The element hydrogen has a first ionization energy of 13.60 eV.

The first ionization energy of helium is 24.59 eV.

Lithium's first ionization energy is 5.39 eV.

What is the first ionization energy of beryllium? It is 9.32 eV.